{"compound": "CTi₂", "space_group": "P3̄m1, No. 164", "method": "SevenNet-0 (machine-learned potential)", "Voigt–Reuss–Hill shear modulus [GPa]": 59.26, "VRH Young's modulus [GPa]": 153.1, "elastic stiffness c11 [GPa]": 289.9, "elastic stiffness c12 [GPa]": 82.04, "elastic stiffness c13 [GPa]": 60.25, "elastic stiffness c33 [GPa]": 164.8}
{"compound": "Cs2In2(Te4O10)(TeO3)2", "space_group": "P-1", "system": "(11-1) surface, ending in O over O (out of CsO2), CsO (out of CsO2) and Te", "method": "r²SCAN", "calculated surface electronic gap [eV]": 3.43}
{"compound": "PuSi", "space_group": "Pnma", "method": "r²SCAN", "magnetic moment [Bohr magnetons per atom]": 2.94, "measured": "saturation moment per atom = 0.165 μB (saturation magnetisation)"}
{"compound": "Hf2CuC", "space_group": "P63/mmc", "method": "SevenNet-l3i5 (machine-learned potential)", "lowest optical-branch frequency at the BZ center (negative for an imaginary mode) [1/cm]": 46.29}
{"compound": "Na₄FeO₄", "space_group": "P1̄, No. 2", "method": "r²SCAN", "Curie-Weiss temperature θ_CW [K]": -36}
{"compound": "SrScZn₁₇", "space_group": "R3m, No. 160", "method": "r²SCAN", "B_0 [GPa]": 86}
{"compound": "fluoride garnet Na₁.₅Li₁.₅InF₆", "method": "r²SCAN", "phonon free energy at 50 K [meV/atom]": 51, "phonon free energy at 100 K [meV/atom]": 48, "phonon free energy at 200 K [meV/atom]": 36, "phonon free energy at 298 K [meV/atom]": 14, "phonon free energy at 600 K [meV/atom]": -91, "phonon free energy at 1000 K [meV/atom]": -287}
{"compound": "RbMnBr₃", "space_group": "P6₃cm, No. 185", "method": "r²SCAN+U+rVV10 shifted to the HSE06 gap", "index of refraction at 589 nm for light polarized perpendicular to the c-axis": 1.85, "n_c(589 nm)": 1.88}